| Crystal | Space group | Case | Theory | Volume [Å³/atom] | experiment |
|---|---|---|---|---|---|
| intermetallic Ca₄PdAg₃ | #123 | - | r²SCAN | 24 | - |
| ZrTiW2N2 | Amm2 | - | HSE | 13 | - |
| SrH₄S₃O₁₂ | #2 | - | r²SCAN+rVV10 | 12 | - |
| intermetallic ZrTaV₄ | #8 | - | PET-OMAD-S (machine-learned potential) | 15 | - |
| FrAmTe4 | P4/nbm | - | r²SCAN+rVV10 | 39 | - |
| Sr₂CeF₈ (strontium cerium fluoride) | #121 | - | r²SCAN | 17 | - |
| intermetallic SrLa₈Ir₅ | #12 | - | r²SCAN | 34 | - |
| ZrCo₆P₄ (zirconium cobalt phosphide) | #187 | +1.2% (10-10) biaxial strain | PET-OMat-S (machine-learned potential) | 12 | - |
| plumbous chloride (PbCl₂) | #11 | +1% (100) biaxial strain | HSE | 31 | unstrained PbCl2 (Pnma): volume 25.91 Å³/atom (diffraction) |
| MnPd5Ga | P4/mmm | - | r²SCAN | 16 | - |
| lutetium dititanate (Lu₂Ti₂O₇) | #12 | uniaxial [001] strain of -1.5% | PET-OMat-S (machine-learned potential) | 14 | - |
| AgCNTe | #58 | - | GGA-PBEsol | 25 | - |
| RbNaS (rubidium sodium sulfide) | #129 | - | DFT-LDA | 26 | volume 27.78 Å³/atom (diffraction) |
| SnBiAs₂ (tin bismuth arsenide) | #160 | - | r²SCAN+rVV10 | 27 | - |
| FeCo₂CuN (iron cobalt copper nitride) | #123 | - | r²SCAN | 10 | - |
| half-Heusler YNiBi | F-43m | - | r²SCAN | 22 | - |
| BaSr3Ni | Pm-3m | - | r²SCAN | 45 | - |
| MgCr₂ZrTe₅ (magnesium chromium zirconium telluride) | #187 | - | r²SCAN+rVV10 | 28 | - |
| Ta₃B₂ (tantalum boride) | #127 | uniaxial [100] strain of +1.5% | MACE-MPA-0 (machine-learned potential) | 13 | - |
| ordered Ga₀.₇₅Al₀.₂₅N | #156 | +2.4% (0001) biaxial strain | PET-MAD-S 1.6 (machine-learned potential) | 12 | - |
| TaO2 | I41/a | - | r²SCAN | 12 | volume 11.31 Å³/atom (diffraction) |
| Cu₁₂Ga₃Ge (copper gallium germanide) | #123 | - | r²SCAN | 12 | - |
| MnPdAs | P-62m | - | r²SCAN | 16 | - |
| Mg2HfO4 | Imma | - | GGA-PBEsol | 12 | - |